Simulation summary

At the HSE06 + spin-orbit coupling level, Al0.0625Ga0.9375P0.1875Sb0.8125/Hg0.0625Cd0.5625Mg0.375Se on AlP0.125Sb0.875(110) shows a valence band lineup (first layer measured from the second layer) of 1.645 eV, a calculated band gap Eg of the first layer of 0.520 eV and a calculated band gap Eg of the second layer of 1.889 eV.
At the HSE level, Ca4La2Ga5Hf2Si4BO28 (C2) shows a calculated energy gap of 5.90 eV.
At the r²SCAN level, a N_O center (site 3 of 3) in WTi3O8 (C2) (1/24 substitution) shows an a of 5.427 Å, a b of 9.600 Å, a c of 5.432 Å, a mean dopant-site bond length (CN = 3) of 1.891 Å and a change in cell volume per atom of -0.023 %.
According to r²SCAN, Li4AlOsO6 (C2) has an E_coh with spin-orbit coupling of 5.09 eV/atom.
At the r²SCAN+U level, Ce6TaO12 (R-3) shows a 5d orbital population per Ce atom (occupied states) of 1.2, a cerium 5d band centre (filled states only, Fermi level at zero) of -4.74 eV, a 4f orbital population per Ce atom (occupied states) of 1.0, a cerium 4f band centre (filled states only, Fermi level at zero) of -0.81 eV, a 5d orbital population per Ta atom (occupied states) of 2.3 and a tantalum 5d band centre (filled states only, Fermi level at zero) of -5.85 eV.
According to r²SCAN shifted to the HSE06 gap, Na2TcH9 (P-62m) has a threshold energy for direct absorption of 1 per micrometer of 5.89 eV, a calculated excess of the optical onset over the energy gap of 0.28 eV, a threshold energy for direct absorption of 10 per micrometer of 6.04 eV, a direct optical absorption coefficient α at λ = 589 nm of 0.00 per μm and an ideal solar cell efficiency for a 0.5 μm thick absorber with direct absorption only of 0.0 %.
According to r²SCAN+rVV10, P-6m2 NbN(10-10) on R-3m LiRhO2(10-14) (remark: this method failed a lab check: work of separation) has an interfacial work of separation of 3.05 J m⁻².
According to r²SCAN+DMFT at 600 K, MnScO3 (P63cm) has a minimum of the magnetic-ion character at the VBM and at the CBM (DMFT, 0 if gapless or if the gap is set by a wide band) of 67 %.
At the r²SCAN level, Zr2Ti (Cmcm) shows a modulus of rigidity (G) of 43.6 GPa, a Young's modulus of 114 GPa, a Poisson ratio of 0.31, a crystallographic density Dx of 5.96 g/cm³, a bulk modulus of elasticity of 99.3 GPa and a universal anisotropy of 0.11.
At the HSE level, TeO3 (R-3c) (+1.2% biaxial strain in the (0001) plane) shows a calculated energy gap of 2.85 eV. Experimentally, unstrained TeO3 (VF3-type rhombohedral (phase I, beta-TeO3), R-3c) has a band gap of 3.25 eV (powder).
According to r²SCAN+rVV10 with HSE06 band edges, orthorhombic AlInN2(100) [wurtzite (11-20)] with a monoclinic BiO2(100) overlayer has a valence band lineup (film measured from the substrate) of -1.18 eV and a conduction band lineup (film measured from the substrate) of -1.39 eV.
According to r²SCAN, Ti3VMo (P21/m) has a crystallographic density Dx of 5.96 g/cm³, a decomposition energy (negative if stable) of 8 meV atom⁻¹, a cohesive energy of 4.92 eV/atom and a total density of states (TDOS) at EF of 0.97 per eV per atom.
At the r²SCAN+U level, Tl2CaNiF6 (Fm-3m) shows an energy above the convex hull of 13 meV atom⁻¹, a crystallographic density Dx of 6.70 g/cm³ and a DFT+SOC formation energy of -2.699 eV/atom.
According to r²SCAN, La3Au4Al4 (Immm) has a reflectivity for light of wavelength 450 nm of 48 %, a reflectivity for light of wavelength 550 nm of 47 %, a reflectivity for light of wavelength 633 nm of 51 % and a reflectivity for light of wavelength 650 nm of 52 %.
According to r²SCAN, BaGaN (C2/m) has an electric field gradient Vzz at Ba of -9.91 ×10²¹ V/m², a η of the EFG at Ba of 0.32, a modulus of the barium nuclear quadrupole coupling e²Qq/h of 56.6 MHz, a highest NQR transition frequency for Ba of 28.8 MHz, an electric field gradient Vzz at Ga of 4.44 ×10²¹ V/m² and a η of the EFG at Ga of 0.13.
According to r²SCAN+U, La2CrSbO7 (Imma) has an energy above the convex hull of 30 meV atom⁻¹, a crystallographic density Dx of 6.39 g/cm³ and a DFT+SOC formation energy of -2.882 eV/atom.
At the r²SCAN level, calcium thiogallate (I4/m) shows an atomic volume of 24.1 Å³/atom. In experiments on CaGa2S4 (P21/c), the volume is 22.55 Å³/atom (270 K, diffraction).
At the r²SCAN level, K3ReO2(CN)4 (P-1) shows a C44 of 9.9 GPa, a C55 of 9.2 GPa, a C66 of 6.9 GPa, a C14 of -1.6 GPa, a C15 of 2.8 GPa and a C16 of 3.0 GPa.
At the r²SCAN level, CaSn2O4 (Imma) shows an electric field gradient Vzz at Ca of -4.67 ×10²¹ V/m², a η of the EFG at Ca of 0.34, a modulus of the calcium nuclear quadrupole coupling e²Qq/h of 4.61 MHz and a highest NQR transition frequency for Ca of 0.976 MHz.
At the r²SCAN level, CuMnCr4Se8 (F-43m) (at T = 600 K) (remark: metallic, and in good metals electrons carry most of the heat; the lattice part leaves out scattering by electrons, so may be too high) shows a lattice thermal conductivity of 4.4 W/(m·K), a kL (no isotope scattering) of 4.5 W/(m·K), a lattice thermal conductivity including grain-boundary scattering (100 nm grains) of 2.7 W/(m·K), a phonon thermal diffusivity Dph of 2.3 mm²/s, a heat capacity at constant volume (Cv) of 1.96 MJ/(m³ K) and a heat-capacity-weighted phonon–phonon linewidth in per cent of frequency of 1.8.
According to r²SCAN, GeScBiS2Te2 (Imm2) (3:3 superlattice) has an enthalpy of formation of -0.64 eV/atom.
At the r²SCAN level, SrIr3Ga4 (P4/mmm) shows a reflectivity for light of wavelength 450 nm of 56 %, a reflectivity for light of wavelength 550 nm of 55 %, a reflectivity for light of wavelength 633 nm of 57 % and a reflectivity for light of wavelength 650 nm of 58 %.
At the rVV10 level, InCrS3 (Cmc21) shows an enthalpy of formation of -0.69 eV/atom.
At the r²SCAN+rVV10 level, HfSbPS6 (P-1) shows an atomic volume of 25.8 Å³/atom.